Calculated properties

Calculations on SrLi4Ge3 (P4/mmm) with r2SCAN yield a density of states within about 0.2 eV of the Fermi level of 0.438 states/eV per atom, a shear modulus (Hill average) of 19.67 GPa, a Young's modulus (Hill average) of 48.75 GPa, an elastic constant C11 of 56.31 GPa, an elastic constant C12 of 21.80 GPa and an elastic constant C13 of 20.14 GPa.

With r2SCAN+rVV10, we obtain for I4/mcm Ta5Si3 (211) on a R-3m YOF (0001) substrate a shortest distance across of 2.05 Å and an interface dipole of 1.27 eV.

Calculations on Gd2HfO5 (C2/c) with r2SCAN and HSE06 yield a highest polar longitudinal frequency of 691 cm-1.

Calculations on MgNiPtAl (F-43m) with r2SCAN yield a shear modulus of 37.3 GPa, a Young's modulus of 103 GPa, a Poisson ratio of 0.39, a density of 9.21 g/cm³, a hydrostatic bulk modulus of 153 GPa and a universal anisotropy index of 13.

Measurements on PrAlO3 (R-3c) find a volume of 10.78 Å³/atom (diffraction). With optB86b-vdW, we obtain for rhombohedral PrAlO3 a volume of 10.8 Å³/atom.

With r2SCAN, we obtain for TiMo2N (P4/nmm) a density of 8.252 g/cm³, a mean distance to the nearest neighbour of 2.202 Å, a lattice constant a of 3.078 Å, a lattice constant c of 10.78 Å and a mean distance from the Mo site to its first shell of neighbours of 2.791 Å.

Calculations on Ca3Ru2Ga9 (Immm) with r2SCAN yield a nearest neighbours (Ga–Ga) of 2.53 Å, a nearest neighbours (Ru–Ga) of 2.61 Å, a nearest neighbours (Ca–Ru) of 3.05 Å and a nearest neighbours (Ca–Ga) of 3.08 Å.

Calculations on VMn5Ru6 (Cmmm) with r2SCAN yield an elastic constant (C11) of 388 GPa, an elastic constant (C12) of 92.4 GPa, an elastic constant (C13) of 162 GPa, an elastic constant (C22) of 387 GPa, an elastic constant (C23) of 164 GPa and an elastic constant (C33) of 312 GPa.

With r2SCAN, we obtain for Ba2Sn8Bi (P-1) a plasma frequency of 3.28 eV, a rms Fermi velocity of 5.55 ×10⁵ m/s, a resistivity times mean free path of 27.7 ×10⁻¹⁶ Ω m², a lowest plasma frequency of 2.73 eV, a highest plasma frequency of 3.98 eV and a resistivity times mean free path along best axis of 20.1 ×10⁻¹⁶ Ω m².

Calculations on Sr3UZr2N6 (C2/m) (for T = 600 K) with r2SCAN (remark: metallic, and in good metals electrons carry most of the heat; the lattice part leaves out scattering by electrons, so may be too high) yield a lattice thermal conductivity within one 100 nm grain (a) of 2.9 W/(m K), a lattice thermal conductivity within one 100 nm grain (b) of 2.9 W/(m K) and a lattice thermal conductivity within one 100 nm grain (c) of 2.7 W/(m K).

With r2SCAN+rVV10 with HSE06 band edges, we obtain for P63/mmc Tc(0001) on P42/mnm ZnF2(101) (remark: this method failed a lab check: a barrier's change between two metals on one substrate) an electron barrier of 1.79 eV and a hole barrier of 4.36 eV.

With r2SCAN, we obtain for Li3LaBi2 (P-3m1) a field gradient Vzz (La) of -1.69 ×10²¹ V/m², a field gradient's asymmetry (La) of 0.00, a quadrupole coupling size (La) of 8.41 MHz, a highest NQR line (La) of 1.80 MHz, a field gradient Vzz (Bi) of 3.28 ×10²¹ V/m² and a field gradient's asymmetry (Bi) of 0.00.

Calculations on Cs2Pb2Te2Se (C2/m) with r2SCAN+rVV10 yield a field gradient Vzz (Cs) of -8.18 ×10²¹ V/m², a field gradient's asymmetry (Cs) of 0.36, a quadrupole coupling size (Cs) of 0.679 MHz, a highest NQR line (Cs) of 0.143 MHz, a field gradient Vzz (Pb) of 8.33 ×10²¹ V/m² and a field gradient's asymmetry (Pb) of 0.60.

With MACE-MPA-0 (machine-learned potential), we obtain for TcAgF6 (R-3) a lowest optical phonon at the zone centre (negative if imaginary) of 50.84 cm⁻¹.

Calculations on Tl5YBr8 (P1) with r2SCAN+rVV10 yield an energy above hull of 36 meV/atom, a cohesive energy of 3.28 eV/atom, a density of 6.43 g/cm³ and a formation energy with spin-orbit coupling of -1.216 eV/atom.

With PET-OMat-S+D3(BJ) (machine-learned potential), we obtain for TlGeBiI6 (P312) a volume of 42.5 Å³/atom.

Calculations on C5H6N6 (P2/c) with r2SCAN+rVV10 shifted to the HSE06 gap yield a refractive index at long wavelengths of 1.70, an electronic permittivity of 2.87, a refractive index at 589 nm of 1.72, a birefringence at long wavelengths of 0.134, a birefringence at 589 nm of 0.144 and a Abbe number of 42.

Calculations on NbV6Sn6 (P6/mmm) with r2SCAN yield an elastic constant (C11) of 238 GPa, an elastic constant (C12) of 67.8 GPa, an elastic constant (C13) of 41.9 GPa, an elastic constant (C33) of 234 GPa and an elastic constant (C44) of 78.0 GPa.

Calculations on Ti2GeC (R-3m) with r2SCAN yield a permittivity at 633 nm (ε1) of 5.6 and a permittivity at 633 nm (ε2) of 18.

Calculations on P42/mnm MgF2 (100) on top of Fm-3m HfO2 (110), lattice match 2 with r2SCAN+rVV10 with HSE06 band edges yield a valence offset (film less substrate) of -2.80 eV and a conduction offset (film less substrate) of 1.40 eV.

Calculations on I4/mmm Sr2ZnN2 (001) on a Pnma CaTiO3 (010) substrate with r2SCAN+rVV10 yield a work of separation of 3.04 J/m², a shortest distance across of 2.07 Å and an interface dipole of -3.97 eV.

Calculations on CaB2TiO6 (R-3c) with PBEsol+DMFT yield a largest lasting moment of a d shell in the paramagnet of 0.000 μB and a largest instantaneous moment of a d shell of 1.150 μB.

Calculations on Ca3LaRhO6 (R-3c) with r2SCAN shifted to the HSE06 gap yield a refractive index at long wavelengths of 2.10, an electronic permittivity of 4.39, a refractive index at 589 nm of 2.15, a birefringence at long wavelengths of 0.094, a birefringence at 589 nm of 0.100 and a Abbe number of 28.

Experiment gives TiFeCoSi (F-43m) a saturation moment per atom of 0.3108 μB (magnetometry). With PBEsol+SOC, we obtain for TiFeCoSi (F-43m) a magnetic moment of 0.25 μB/atom.

With PBEsol+SOC, we obtain for MnFe3Co2 (Cmmm) a magnetic moment of 2.14 μB/atom.

With r2SCAN+U, we obtain for Rb2CeMnO4 (P2/m) a Neel temperature of 3.7 K, a mean field temperature of 11 K, a Curie Weiss temperature of 5.9 K, a magnon bandwidth of 2.1 meV and a fastest magnon speed of 0.25 km/s.

Calculations on SrCaZn4 (F-43m) with r2SCAN yield a mean Bader charge (Sr) of 1.22 e, a mean Bader charge (Ca) of 1.30 e and a mean Bader charge (Zn) of -0.63 e.

Calculations on V on Ti's site in Sm2Ti2O5S2 (I4/mmm) (in the growth that favours it most) with r2SCAN with HSE06 band edges yield a formation energy with Fermi level at valence band top (charge 0) of 0.51 eV and a formation energy with Fermi level at valence band top (charge -1) of 1.72 eV.

Calculations on Ba6RhAs2Br3 (C2/m) with r2SCAN+rVV10 yield an electrons per atom (filled shells, As 4p) of 5.0, a band centre from the valence band top (filled shells, As 4p) of -0.37 eV, an electrons per atom (filled shells, Br 4p) of 5.8 and a band centre from the valence band top (filled shells, Br 4p) of -4.10 eV.

With r2SCAN+rVV10, we obtain for Cu2O(SeO4) (C2/m) a magnetic moment of 0.00 μB/atom.

With r2SCAN, we obtain for kesterite-type Cu2ZnGeSe4 an elastic constant (C16) of 0.4 GPa.

Experimentally, TlCl (cubic, Pm-3m) has a band gap of 3.2 eV. With HSE06, we obtain for rock-salt TlCl (Fm-3m) a theoretical band gap of 3.02 eV.